Computed values

Zr5ZnSb3 in P63/mcm was studied in r²SCAN, where its mean phonon frequency ⟨ω⟩ for Zr atoms equals 162 cm-1, its mean phonon frequency ⟨ω⟩ for Zn atoms equals 169 cm-1 and its mean phonon frequency ⟨ω⟩ for Sb atoms equals 137 cm-1.
Within r²SCAN, Y$_{5}$Au$_{2}$Bi in No. 140 is found to have a minimum yttrium–gold bond distance d$_{min}$ of 3.01 Å and a minimum yttrium–bismuth bond distance d$_{min}$ of 3.29 Å.
Ti$_{i}$ migration in zincblende zinc telluride (charge state +1, unpaired electrons: 3) was studied in RPA+ on HSE06's orbitals (remark: this method missed its lab check), where its ΔE$_{m}$ for three-dimensional migration equals 1.43 eV.
Within r²SCANh, PtSb$_{32}$O$_{47}$ in No. 1 is found to have a calculated band gap including spin-orbit coupling of 2.28 eV, a ρ of 5.81 g/cm3 and a decomposition energy (negative if stable) of 42 meV per atom.
Within r²SCAN, Mg$_{3}$Pd$_{2}$ in No. 148 is found to have a minimum magnesium–palladium bond distance d$_{min}$ of 2.62 Å.
Within r²SCAN, CoNi2AgN in P4/mmm is found to have a plasma frequency of 3.23 eV, a root mean square (RMS) electron velocity on the Fermi surface of 2.87 ×10⁵ m/s, a lowest plasma frequency ω$_{p}$ of 2.79 eV and a maximum Drude plasma frequency of 3.43 eV.
In the lab, ZrFe2 (Fd-3m) shows a formation enthalpy of -75 kJ/mol, or -0.259 eV per atom (at 298 K, from a review of thermodynamic studies). Within r²SCAN, MgNi2-type ZrFe$_{2}$ is found to have a formation energy from the elements of -0.2 eV/atom.
A (110)-oriented surface of Ag$_{3}$CuIn$_{4}$Te$_{8}$ in No. 81 (AgCuIn$_{2}$Te$_{4}$-terminated, with Te beneath, from the bulk band edges) was studied in HSE06, where its surface EA equals 4.4 eV.
Within HSE06, a random alloy of SrInYO4 in Pnma is found to have a calculated band gap including spin-orbit coupling of 4.47 eV.
Experimentally, unstrained CoSi2 (Fm-3m) has a plasma energy of 5.8 eV (optical). fluorite-type cobalt disilicide (+2% biaxial strain parallel to (111)) was studied in PBEsol, where its electronic DOS in a window of about ±0.2 eV centered on the Fermi energy equals 0.357 states/eV per atom, its ⟨v$_{F}$⟩ equals 7.179 10⁵ m/s, its isotropically averaged Drude plasma energy equals 6.318 eV, its in-plane Drude plasma frequency equals 6.266 eV, its Drude plasma energy ħω_p along the c axis equals 6.420 eV and its direction-averaged ρλ equals 9.423 10⁻¹⁶ Ω m².
Ag2ScInS4 in I-4 (+3.6% shear strain between [001] and [100]) was studied in r²SCAN+D3(BJ), where its calculated band gap equals 2.0 eV.
LaCo$_{2}$Ga in No. 166 was studied in r²SCAN, where its unscreened free-electron (Drude) plasma energy equals 3.37 eV, its minimum principal-axis bare plasma energy ħω_p,min equals 2.72 eV, its lowest bulk plasmon energy equals 12.72 eV, its plasmonic FOM (−Re ε/Im ε) at 633 nm equals 0.24, its solar absorptivity of the opaque material equals 43 % and its light transmittance τ$_{v}$ of a 10 nm layer equals 27 %.
C32H24N2O14Rh2 in P-1 was studied in HSE06, where its max abs(m) in O atomic spheres equals 0.57 Bohr magnetons.
Within r²SCAN, NbVPd$_{14}$ in No. 123 is found to have a Nb 4d partial density of states at the Fermi level per eV per Nb atom of 0.65, a V 3d partial density of states at the Fermi level per eV per V atom of 1.39 and a Pd 4d partial density of states at the Fermi level per eV per Pd atom of 0.78.
Within PBEsol, Lu2ZrRh in P4/mmm is found to have a mean atomic volume of 21 Å3/atom.
Within r²SCAN+rVV10, a monoclinic ZrTe$_{3}$(001)/orthorhombic KO(110) junction (remark: this method failed a lab check: work of separation) is found to have a W$_{sep}$ of 0.42 J/m2.